When Ru on the Rh site in intermetallic Hf₂Ti₃Rh [R3̄m, no. 166] (1 in 4) is calculated with LDA, the density of states within about 0.4 eV of the Fermi level is 1.260 states/eV per atom. When intermetallic Pt₉Al₂Ga [P3̄m1, no. 164] is calculated with r2SCAN, the density of states within about 0.4 eV of the Fermi level is 0.575 states/eV per atom. We ran HSE06 on AlB2-type scandium diboride [P6/mmm, no. 191] and found that its density of states within about 0.4 eV of the Fermi level is 0.222 states/eV per atom. We ran LDA on the zirconium germanide Zr₂Ge [P6̄2m, no. 189] and found that its density of states within about 0.4 eV of the Fermi level is 0.773 states/eV per atom. When Sb substituting for Se (5-fold site) in In4Se3S2 [C2/m] (16.7% Sb) is calculated with HISS, the density of states within about 0.4 eV of the Fermi level is 0.185 states/eV per atom. When B2 ruthenium aluminide is calculated with PBEsol, the density of states within about 0.4 eV of the Fermi level is 0.763 states/eV per atom, the shear modulus (Hill average) is 116.2 GPa, the Young's modulus (Hill average) is 296.6 GPa, the elastic constant C11 is 342.6 GPa, the elastic constant C12 is 159.9 GPa and the elastic constant C44 is 136.6 GPa. In the lab, RuAl (Pm-3m) shows a shear modulus of 106 GPa (polycrystal, experimental column of Table 8) and a Young's modulus of 267 GPa (B2). When Sc₂SbS [C2/m, no. 12] is calculated with PBEsol, the density of states within about 0.4 eV of the Fermi level is 0.470 states/eV per atom and the highest zone-centre vibration of the computed cell is 310.1 cm⁻¹. We ran r²SCAN+rVV10 on intermetallic TiCo₄Pt [F4̄3m, no. 216] (remark: doubtful) and found that its density of states within about 0.4 eV of the Fermi level is 1.046 states/eV per atom, its spin polarisation near the Fermi level is -56.79 % and its largest spin moment on one atom is 1.872 μB. We ran r2SCAN on a neutral missing Mo atom in niobium tungsten molybdenum carbide Nb₂W₃MoC₆ [Pmm2, no. 25] (48-atom cell) and found that its density of states within about 0.4 eV of the Fermi level is 0.390 states/eV per atom. We ran r2SCAN on Fe on the Co site (14-fold site) in intermetallic Co₅Al₆ [C2/m, no. 12] (1 in 15) and found that its density of states within about 0.4 eV of the Fermi level is 0.409 states/eV per atom. We ran LDA on Nb₄SeS₇ [P3m1, no. 156] and found that its density of states within about 0.4 eV of the Fermi level is 0.539 states/eV per atom. When delta-AuSn is calculated with AM05, the density of states within about 0.4 eV of the Fermi level is 0.346 states/eV per atom.